HSE run on Ag2HfAs2O6 (#12) finished: calculated minimum direct band gap = 3.91 eV, calculated SOC-corrected band gap = 3.03 eV, calculated minimum direct band gap with spin-orbit coupling = 3.91 eV
r²SCAN run on IrSbS (#14) finished: calculated minimum direct band gap = 1.35 eV, calculated SOC-corrected band gap = 0.84 eV
r²SCAN run on KSr3RhO6 (R-3c) finished: calculated minimum direct band gap = 0.26 eV
r2SCAN+rVV10 run on C12H17N3O2S (#2) finished: calculated minimum direct band gap = 3.20 eV
HSE run on BaLa2NiO5 (#71) finished: calculated minimum direct band gap = 3.67 eV
HSE run on BaSe2O5 (#14) finished: calculated minimum direct band gap = 4.92 eV, calculated SOC-corrected band gap = 4.92 eV
HSE run on CdGeAsP (#24) finished: calculated minimum direct band gap = 1.04 eV
HSE run on PbBi2CdO6 (#146) finished: calculated minimum direct band gap = 3.04 eV, calculated SOC-corrected band gap = 2.87 eV, calculated minimum direct band gap with spin-orbit coupling = 2.93 eV
r2SCANh run on ScAuSi (#216) finished: calculated minimum direct band gap = 2.06 eV, density ρ = 7.73 g/cm³, formation energy ΔEcp relative to the most competing phases = 65 meV per atom
HSE run on MgZn3Se4 (#121) finished: calculated minimum direct band gap = 2.68 eV
GGA-PBEsol run on NaV2O5 (#11) finished: calculated minimum direct band gap = 0.74 eV; vs experimental value: NaV2O5 (Pmmn): optical gap 0.9 eV (single crystal, 300 K, ellipsometry)
HSE run on BaSr3Co4O12 (#1) finished: calculated minimum direct band gap = 2.85 eV
HSE run on C7H10CoN2O11 (#2) finished: calculated minimum direct band gap = 2.48 eV
HSE run on fergusonite YNbO4 (#15) finished: calculated minimum direct band gap = 5.38 eV, calculated SOC-corrected band gap = 5.24 eV; vs experimental value: optical gap 4.1 eV (absorbance spectrum), band gap 4.55 eV (monoclinic fergusonite, powder, UV-vis diffuse reflectance)
HSE run on C9H9ClO3 (P21) finished: calculated minimum direct band gap = 4.32 eV, calculated SOC-corrected band gap = 4.30 eV
HSE run on AgIn4GaSe8 (#111) finished: calculated minimum direct band gap = 1.38 eV, calculated SOC-corrected band gap = 1.28 eV
HSE run on Tl3Cr2O8 (#166) finished: calculated minimum direct band gap = 0.91 eV, calculated SOC-corrected band gap = 0.76 eV
HSE run on NaCu3S2 (#166) finished: calculated minimum direct band gap = 2.01 eV
HSE run on NaBaPdF6 (#5) finished: calculated minimum direct band gap = 2.94 eV
HSE run on Rb2MnO4 (#62) finished: calculated minimum direct band gap = 1.90 eV
HSE run on GeTeSe (#24) finished: calculated minimum direct band gap = 1.45 eV
HSE run on K3PbCu2F9 (P-3m1) finished: calculated minimum direct band gap = 2.66 eV
HSE run on BaCa3S4 (#194) finished: calculated minimum direct band gap = 3.88 eV, calculated SOC-corrected band gap = 3.08 eV
HSE run on chalcopyrite MgSnAs2 finished: calculated minimum direct band gap = 1.30 eV, calculated SOC-corrected band gap = 1.22 eV